Computed values

compound	symmetry	method	remark	result	experiment
rhombohedral CaPbF6 (calcium hexafluoroplumbate(IV))	R-3	DFT (PBEsol)	doubtful: the cell is unstable against strain in DFT	C11 49.57 GPa; C12 65.51 GPa; C13 28.44 GPa; C33 106.0 GPa; C44 -21.07 GPa	-
rhombohedral Fe2Se3 (ferric selenide)	R-3	PET-OMat-S (machine-learned potential)	-	C11 70.59 GPa; C12 32.01 GPa; C13 27.74 GPa; C33 46.47 GPa; C44 1.18 GPa	-
rhombohedral CsTaF6 (cesium hexafluorotantalate(V))	R-3	DFT (PBEsol)	-	C11 1.73 GPa; C12 -1.86 GPa; C13 0.58 GPa; C33 4.51 GPa; C44 2.38 GPa	-
LiSrIrH6	F-43m	SevenNet-l3i5 (machine-learned potential)	-	C11 57.59 GPa; C12 24.43 GPa; C44 -108.3 GPa	-
1T-titanium(IV) selenide	-	RPBE	it relaxed far from the starting structure; from a calculation that gave no moduli	C11 70.5 GPa; C12 14.7 GPa; C13 0.4 GPa; C33 1.4 GPa; C44 0.0 GPa; C66 27.9 GPa	C11 = 120 GPa (trigonal, single crystal, inelastic neutron scattering), C12 = 42 GPa (trigonal, single crystal, inelastic neutron scattering), C33 = 39 GPa, C44 = 14.3 GPa, C66 = 39 GPa (trigonal, single crystal, inelastic neutron scattering)
tetragonal SiPtO4	I4_1md	DFT (PBEsol)	doubtful: the cell is unstable against strain in DFT	C11 524.0 GPa; C12 56.20 GPa; C13 164.6 GPa; C33 683.3 GPa; C44 140.8 GPa	-
cubic CoMn2Si	F-43m	r2SCAN meta-GGA	doubtful: the cell is unstable against strain in DFT	C11 67.55 GPa; C12 124.3 GPa; C44 49.24 GPa	-
tetragonal NaBH4 (sodium tetrahydroborate)	P4_2/nmc	vdW-DF2	in the model cell's axes, which needn't be the real crystal's	C11 38.6 GPa; C12 8.6 GPa; C13 13.2 GPa; C33 44.6 GPa; C44 8.8 GPa; C66 6.6 GPa	-